- TiNb4 (I4/m): PBEsol formation energy 0.02 eV atom⁻¹
- RbTeO3 (R3m, No. 160): r2SCAN ρ 5.89 g/cm^3, E_compound − E_competing phases 132 meV atom⁻¹, E_coh 3.59 eV atom⁻¹
- In2O3 (Pbcn): r2SCAN formation energy -1.81 eV atom⁻¹; vs lab value: In2O3 (Ia-3): formation enthalpy -221.3 kcal/mol (298 K)
- SrZrSiO5 (C2/c, No. 15): r2SCAN+rVV10 E_compound − E_competing phases 19 meV atom⁻¹
- ZrTe3 (zirconium tritelluride) (P2_1/m, No. 11): r2SCAN formation energy -0.82 eV atom⁻¹
- SnGeS2 (Pmc2_1, No. 26), sheet, 1 ML: rVV10 energy of cleavage 0.55 J/m²
- Ti2CuAl (I4/mmm, No. 139): PET-OMat-S (machine-learned potential) incompressibility 120 GPa
- LiPdGa2 (Fm-3m, No. 225): LDA V/N 13.7 A^3/atom; vs lab value: volume 13.87 Å³/atom (diffraction)
- AgPa(BO3)2 (R-3), start: r²SCAN: GW (G₀W₀@r2SCAN) calculated VBM–CBM gap 5.49 eV
- B2 HfRu: WC V/N 16.6 A^3/atom; vs lab value: volume 16.90 Å³/atom (diffraction)
- Al2BAs3 (P3m1, No. 156), neutral vacancy on the aluminum sublattice (VAl) (site 1 of 2), 24-atom host supercell: HSE06 calculated widest band gap in the vicinity of the Fermi level 0.424 eV, calculated highest occupied to lowest unoccupied eigenvalue gap 0.000 eV
- PtPdGe2 (Pmc2_1, No. 26): SevenNet-l3i5 (machine-learned potential) Hill shear modulus 24.78 GPa, VRH-averaged elastic modulus E 69.60 GPa